Q: What does r²SCAN give for SrBeScF7 [P21/m]?
A: The V/N is 16.1 A^3/atom.

Task: estimate the PBEsol result for β-cristobalite SiO2 [I-42d].
Answer: V/N 15.3 A^3/atom
In experiments on SiO2 (P3221), the volume is 13.03 Å³/atom (diffraction).

Task: estimate the r2SCAN+rVV10 result for NaGaOSe [P63/m].
Answer: V/N 25.9 A^3/atom

Task: estimate the r2SCAN+rVV10 result for Ga3I2Br [Cm].
Answer: V/N 33.5 A^3/atom

Q: What does PET-OMat-S (machine-learned potential) give for NbMoN2 [P63/mmc]?
A: The V/N is 10.6 A^3/atom.

Q: What does r²SCAN give for TaB4 [C2/m] (NSP calculation)?
A: The V/N is 8.2 A^3/atom.

Task: estimate the r2SCAN+rVV10 result for K5Cu3Cl9 [I4mm].
Answer: V/N 24.9 A^3/atom

Task: estimate the PBEsol result for Ti2CSb [P63/mmc].
Answer: V/N 14.5 A^3/atom

Task: estimate the r²SCAN result for Ca3Y2Ti3O12 [Ia-3d].
Answer: V/N 13.6 A^3/atom

Q: What does r2SCAN+rVV10 give for K2Ti2Sn2O7 [P-3m1]?
A: The V/N is 17.8 A^3/atom.

Q: What does r²SCAN give for Th4Ge3 [R-3m]?
A: The V/N is 30.1 A^3/atom.

Q: What does PET-OMAD-S (machine-learned potential) give for akimotoite (MgSiO3)?
A: The V/N is 8.8 A^3/atom.
As measured, it has a volume of 8.75 Å³/atom (diffraction).

Q: What does PET-OMAD-S (machine-learned potential) give for L21 AuAgZn2?
A: The V/N is 15.2 A^3/atom.
Experiment gives AuAgZn2 (Fm-3m) a volume of 15.60 Å³/atom (diffraction).

Task: estimate the r2SCAN+rVV10 result for TiReRuSb [P4/nmm].
Answer: V/N 15.4 A^3/atom

Task: estimate the PBE result for rock-salt ThC [Fm-3m].
Answer: V/N 19.1 A^3/atom

Q: What does r²SCAN give for TiNbAlC [P-6m2]?
A: The V/N is 14.1 A^3/atom.

Q: What does r2SCAN+D4 give for Hg2AsCl [Pmma]?
A: The V/N is 28.4 A^3/atom.

Task: estimate the PBE result for ErRhPb [P-62m].
Answer: V/N 21.8 A^3/atom

Q: What does r2SCAN+U give for ZnMnF4 [Pnc2]?
A: The V/N is 12.1 A^3/atom.

Q: What does r2SCAN+rVV10 give for CsPb3(B3O6)(SO4)2 [P3m1]?
A: The V/N is 15.3 A^3/atom.

Task: estimate the PBEsol result for B2 ZnAu [Pm-3m].
Answer: V/N 15.3 A^3/atom
When ZnAu (Pm-3m) is measured, the volume is 15.58 Å³/atom (diffraction).

Task: estimate the r²SCAN result for Ca3AuN [Pm-3m].
Answer: V/N 22.2 A^3/atom
When it is measured, the volume is 22.42 Å³/atom (diffraction).

Q: What does r²SCAN give for NaYPt2Sb2 [P63/mmc]?
A: The V/N is 23.1 A^3/atom.

Q: What does r2SCAN+rVV10 give for AgSn5Sb3P [R3m]?
A: The V/N is 26.2 A^3/atom.